DFT-r2SCAN run on HfNiBaS3 (space group Cmcm, No. 63) finished: lightness in the CIE L*a*b* color space = 68, color coordinate a* = -3, CIE 1976 b* coordinate = 5, chroma C* = 6
r2SCAN-L run on MgGeP2O8 (space group C2/m) finished: electron band mass = 0.60 m_0
mBJ run on Ga2SeTe2 (space group Imm2) (remark: doubtful) finished: electron band mass = 0.35 m_0
r2SCAN+rVV10 run on amorphous Ge–Sb–Te–Se (34 at.% Ge, 13 at.% Sb, 23 at.% Te and 30 at.% Se) (remark: a learned potential made the glass) finished: cv (harmonic, 100 K) = 0.201 J/(g K), cv (harmonic, 150 K) = 0.231 J/(g K), cv (harmonic, 200 K) = 0.245 J/(g K), cv (harmonic, 250 K) = 0.252 J/(g K), cv (harmonic, 300 K) = 0.257 J/(g K), cv (harmonic, 400 K) = 0.261 J/(g K)
r2SCAN and r2SCAN+rVV10 run on ordered CdTe0.5S0.5 (space group P-4m2, No. 115) finished: largest ωLO among the polar modes = 272 1/cm
DFT-r2SCAN run on PbSbO2Cl (space group Cmcm, No. 63) finished: shear modulus G = 26.4 GPa, tensile modulus = 68.5 GPa, Poisson's ratio = 0.30, density = 6.93 g/cc, hydrostatic bulk modulus = 51.2 GPa, elastic anisotropy (universal index) = 1.6; vs measured: density 7.02 g/cm³ (nadorite)
PET-OMat-S (machine-learned potential) run on AgCo2Zr2 (space group P4/mbm, No. 127) finished: lowest zone-centre optic mode frequency (negative when imaginary) = 89.86 1/cm
DFT-PBEsol run on AuLa2Sr (space group P4mm, No. 99) finished: mean atomic volume = 32.3 A^3/atom
r2SCAN+rVV10 run on CsKCuCl4 (space group P21/m) finished: magnetic moment = 0.00 Bohr magnetons per atom
DFT-r2SCAN run on InAuPd3Sr (space group P-6m2, No. 187) finished: calculated VBM–CBM gap = 0.00 eV
DFT-PBEsol run on Al2GaP2N (space group Imm2, No. 44) finished: lowest zone-centre optic mode frequency (negative when imaginary) = 106.0 1/cm
DFT-r2SCAN run on AlPt2Sr2 (space group P21/c, No. 14) finished: bulk elastic modulus = 70 GPa
r2SCAN and r2SCAN+rVV10 run on AsS2 (space group C2, No. 5) finished: highest linear electro-optical (Pockels) coefficient = 14.1 pm/V, maximum electro-optic figure of merit n³r = 285 pm/V, highest n³r normalized by the relative permittivity in the field direction = 23.6 pm/V
DFT-r2SCAN run on ThGeS (space group I4/mmm, No. 139) finished: formation enthalpy = -1.59 eV/atom
DFT-HSE06 run on Bi2PrLi3 (space group P-3m1, No. 164), free holes finished: S at carrier concentration 1e+18 cm⁻³ and T = 900 K = -1 uV/K, S at carrier concentration 1e+19 cm⁻³ and T = 900 K = 11 uV/K, S at carrier concentration 1e+20 cm⁻³ and T = 900 K = 91 uV/K
r2SCAN+rVV10 run on tetragonal PZT 50/50 (110) [perovskite (100)] covered by tetragonal AgIn5Se8(001) finished: work of interfacial separation = 0.59 J/m^2, minimum interfacial distance = 2.25 angstrom
DFT-r2SCAN run on LiSi2B (space group P42/nmc, No. 137) finished: bulk elastic modulus = 109 GPa
RS-DDH+SOC run on SnB2O3Br2 (space group P31m, No. 157) finished: calculated minimum direct energy gap = 1.720 eV
DFT-r2SCAN run on Ti3K4S14 (space group C2/c, No. 15), (20-1) slab, terminated by half a layer of K2S4, with S, Ti, S, S, S, K, S, Ti, S, K, S, S, S, Ti, S, K2S4 and S beneath, from the bulk band edges finished: surface electron affinity χ = 3.52 eV
DFT-r2SCAN run on stannite-type ZnAg2GeS4 finished: density = 4.67 g/cc, energy relative to competing phases = 30 meV atom⁻¹, E_coh = 3.32 eV/atom; vs measured: ZnAg2GeS4 (tetragonal): density 4.6799 g/cm³ (calculated from X-ray cell)
DFT-r2SCAN run on GaCrMoC (space group P-6m2, No. 187) finished: average on-site plus induced spin moment μs per Cr = 2.07 μ_B
DFT-r2SCAN run on AlLaSi (space group I41md, No. 109) finished: Drude plasma energy ħΩ_p = 1.43 eV, rms band velocity at the Fermi level = 4.31 ×10⁵ m/s, bulk resistivity × electron mean free path = 113 ×10⁻¹⁶ Ω m², minimum plasma energy ħω_p = 1.32 eV, largest principal value of ωp = 1.48 eV, product of resistivity and electron mean free path along the most favourable axis = 106 ×10⁻¹⁶ Ω m²; vs measured: plasma energy 1.49 eV (single crystal, 295 K, infrared reflectivity)
DFT-r2SCAN run on Ba2Pd3 (space group Cmce) finished: single-crystal elastic constant C11 = 91.5 GPa, single-crystal elastic constant C12 = 41.9 GPa, single-crystal elastic constant C13 = 45.5 GPa, single-crystal elastic constant C22 = 71.5 GPa, single-crystal elastic constant C23 = 49.5 GPa, single-crystal elastic constant C33 = 75.9 GPa
r2SCAN+SOC run on Ru2B3 (space group P63/mmc, No. 194), mobile electrons (remark: The undoped crystal's own electrons and holes change the coefficient by 10 μV/K or more up to 10²¹ per cm³ at 300 K, up to 10²¹ at 600 K and up to 10²¹ at 900 K, and the second set's often at heavier doping and lower temperature too. Those values, of which some even have their sign reversed, hang on the overlap, and on giving electrons and holes the same relaxation time. r2SCAN can close a real gap) finished: S at carrier concentration 1e+21 cm⁻³ and T = 600 K = 3 uV/K
optB88-vdW run on Ga3MnY2 (space group P63/mmc, No. 194) finished: calculated VBM–CBM gap = 0.00 eV
DFT-r2SCAN run on Sc4Ru2PdZn (space group R-3m) finished: Drude plasma energy ħΩ_p = 4.39 eV, rms band velocity at the Fermi level = 4.75 ×10⁵ m/s, bulk resistivity × electron mean free path = 12.9 ×10⁻¹⁶ Ω m², minimum plasma energy ħω_p = 4.38 eV, largest principal value of ωp = 4.42 eV, product of resistivity and electron mean free path along the most favourable axis = 12.7 ×10⁻¹⁶ Ω m²
DFT-r2SCAN run on K2Zn2ZrS5 (space group Cmc21) finished: density = 3.19 g/cc, energy relative to competing phases = 37 meV atom⁻¹, E_coh = 3.90 eV/atom
DFT-r2SCAN run on Co3Fe5 (space group P4/mmm, No. 123) finished: wavelength of the reflectance dip = 520 nm, reflectivity at the bottom of the spectral dip = 52 %
DFT-r2SCAN run on ordered Hf0.5Zr0.5Nb2 (space group F-43m, No. 216) finished: Js = 0.082 T, spin polarization at EF = -21 %
DFT-r2SCAN run on hexagonal C40 TiSi2, (11-21) slab finished: workfunction = 4.12 eV; vs measured: TiSi2 (Fddd): work function 3.95 eV
DFT-r2SCAN run on Ti2LiO4 spinel finished: smallest principal plasma frequency ħω_p = 2.18 eV, principal plasma energy ratio ħω_p,mid/ħω_p,max = 1, flat-surface solar absorptance = 76 %, visible light transmittance of a film 10 nm thick = 98 %, negative of the ratio of the real to the imaginary part of the permittivity at 633 nm = 0.00, reflectivity at 633 nm = 3 %
DFT-HSE06 run on Ti5W3 (space group Cmmm) finished: D(E) averaged from about 0.2 eV below to about 0.2 eV above EF = 0.782 states/eV per atom